Task: estimate the HSE06 result for Al1 Ca3 O1 [Pm-3m] (-0.5% [110] uniaxial strain).
Answer: lowest optical-branch frequency at the BZ center (negative for an imaginary mode) 152.0 cm-1

Q: What does r2SCAN+U, scaled to measurement give for Al2 Mg1 O4 [I41/amd]?
A: The r²SCAN+U emission energy E_em of Mn²⁺ is 2.22 eV.

Task: estimate the r2SCAN result for Ag3 Cu3 Zn2 [Amm2].
Answer: enthalpy of formation 0.04 eV per atom

Task: estimate the r2SCAN+rVV10 result for C15H12CuIN2O [P-1].
Answer: H–C nearest-neighbor distance 1.08 Å, C–O nearest-neighbor distance 1.23 Å, N–C nearest-neighbor distance 1.30 Å, C–C nearest-neighbor distance 1.38 Å, N–Cu nearest-neighbor distance 1.94 Å and Cu–I nearest-neighbor distance 2.55 Å

Q: What does r2SCAN+rVV10 give for Ba2GaAsN [P21/m]?
A: The Im ε_inter at ħω = 3 eV is 7.9 and the Im ε_inter at ħω = 5 eV is 6.6.

Task: estimate the MACE-MPA-0 (machine-learned potential) result for Nb5 Ru1 [P4/mmm] ((001) biaxial strain, ε = +2%).
Answer: E_strain 15.55 meV per atom and half-trace of the in-plane stress tensor (compression negative) 6.922 GPa

Q: What does r2SCAN give for In1 N1 Y2 [R-3m]?
A: The 4d orbital population per Y atom (occupied states) is 1.7, the DOS-weighted average of E − E_F over occupied Y 4d states is -2.32 eV, the 5s orbital population per In atom (occupied states) is 1.2, the DOS-weighted average of E − E_F over occupied In 5s states is -5.04 eV, the 5p orbital population per In atom (occupied states) is 2.2 and the DOS-weighted average of E − E_F over occupied In 5p states is -1.69 eV.

Task: estimate the r2SCAN with HSE06 band edges result for a crystalline Re3Zn gate electrode on a-Al2O3 (remark: a learned potential made the glass; doubtful).
Answer: p-type Schottky barrier 3.825 eV

Task: estimate the PBEsol result for Hf1 O6 Zr2 [P-31m].
Answer: lowest optical-branch frequency at the BZ center (negative for an imaginary mode) 41.19 cm-1, average electronic part of the relative permittivity 5.177, mean long-wavelength refractive index 2.275 and birefringence n_∥ − n_⊥ relative to the optic axis -0.194

Task: estimate the B3LYP result for zincblende BP (remark: without LO-TO splitting).
Answer: maximum zone-center phonon frequency (no LO-TO splitting) 820 cm-1
As measured, BP (F-43m) has a highest zone-centre phonon of 794 cm⁻¹ (zinc blende, 300 K, Raman scattering).

Task: estimate the r2SCAN result for Bi2 Ti4 V1 [I4/mcm].
Answer: unsigned quadrupole coupling constant (QCC) of V 2.37 MHz, frequency of the uppermost V NQR line 0.507 MHz, V_zz(Bi) 26.2 ×10²¹ V/m², EFG asymmetry parameter η at the Bi site 0.79, unsigned quadrupole coupling constant (QCC) of Bi 267 MHz and frequency of the uppermost Bi NQR line 42.2 MHz

Q: What does r2SCAN+U give for the (010) facet of beta-NiB4O7 (outermost layer O, subsurface 2 B (out of B2O4), Ni, 4 O (out of B2O4) and 2 O)?
A: The out-of-plane displacement of outer oxygen atoms (positive away from the slab centre) is -0.10 Å.

Q: What does r2SCAN give for Al2 N1 Sc6 [Fm-3m]?
A: The V/N is 19.4 Å³/atom.

Q: What does r2SCAN+SOC give for Ag1 Bi1 Sn1 [R-3m]?
A: The mean density of states in a window of roughly ±0.4 eV centred on E_F is 0.307 states/eV per atom.

Task: estimate the HSE06 result for Hf2 Ir1 [I4/mmm].
Answer: lowest optical-branch frequency at the BZ center (negative for an imaginary mode) 115.2 cm-1

Task: estimate the r2SCAN+rVV10 result for SnO2(100) with an AgInO2(01-12) overlayer, lattice match 3.
Answer: work of separation per unit area 1.16 J/m², shortest film–substrate distance 2.08 Å and dipole potential step across the interface -1.13 eV

Task: estimate the r2SCAN+rVV10 result for the (210) facet of Hg3 Mg1 S4 [P-43m].
Answer: γ_surf 0.45 J/m²

Q: What does r2SCAN give for Au4 Ga3 Si1 Sr2 [P-4m2]?
A: The stiffness coefficient c11 is 126 GPa, the stiffness coefficient c12 is 38.5 GPa, the stiffness coefficient c13 is 69.9 GPa, the stiffness coefficient c33 is 119 GPa, the stiffness coefficient c44 is 32.0 GPa and the stiffness coefficient c66 is 19.7 GPa.

Task: estimate the r2SCAN+rVV10 result for Y5GeTe4 [I4/m].
Answer: V/N 28.3 Å³/atom

Q: What does r2SCAN give for Al3 Ca2 Ru1 [R-3m]?
A: The 4d orbital population per Ru atom (occupied states) is 7.7, the DOS-weighted average of E − E_F over occupied Ru 4d states is -1.82 eV, the 3p orbital population per Al atom (occupied states) is 2.6 and the DOS-weighted average of E − E_F over occupied Al 3p states is -2.63 eV.

Task: estimate the PBEsol result for vysotskite (PdS) [P42/m] (+2.4% [100] uniaxial strain).
Answer: calculated energy gap 0.00 eV
In experiments on PdS (P42/m), the band gap is 1.6 eV (approximate, n-type).

Task: estimate the r2SCAN+rVV10 result for MgInGaSe4 [I-4].
Answer: modulus of rigidity (G) 19.5 GPa, E-modulus 49.8 GPa, Poisson's ratio 0.28, crystallographic density D_x 4.72 g cm⁻³, modulus of hydrostatic compression 37.4 GPa and universal anisotropic index 1.2

Q: What does r2SCAN+rVV10 give for Mn1 S4 Sb2 [C2/m]?
A: The V/N is 25.3 Å³/atom.
In the lab, Mn1 S4 Sb2 (Pnma) shows a volume of 22.45 Å³/atom (diffraction).

Task: estimate the HSE06 result for Al2 In2 P1 Sb3 [P3m1].
Answer: enthalpy of formation -0.27 eV per atom